Crystal  Space group  Case  Functional  Remark  Result  lab value
LiZrPd2  P4/mmm  -  r2SCAN  -  share of sunlight that a flat surface absorbs 44 %; plasmonic quality −ε1/ε2 at 350 nm 0.00; reflectance at 350 nm 38 %; transmittance of daylight through a film 10 nm thick 32 %; contrast of the reflectance between polarisations at 350 nm 0 points; ratio of the second-greatest to the greatest of the three principal plasma energies 1  -
cubic CdF2  -  fixed CaF2 cell  LDA  without LO-TO splitting  top optical phonon 320 cm⁻¹  unstrained CdF2 (Fm-3m): highest zone-centre phonon 315 cm⁻¹ (300 K, Raman scattering)
NiO(OH)  P21  -  r²SCAN+U  -  largest atomic moment 1.03 μB; magnetisation 0.35 T; size of the spin polarisation at Fermi level 100 %; lead of parallel spins over the best other order 11 meV per magnetic atom  -
Hg3Al6S11  P1  -  r2SCAN  -  energy of formation -1.0 eV per atom  -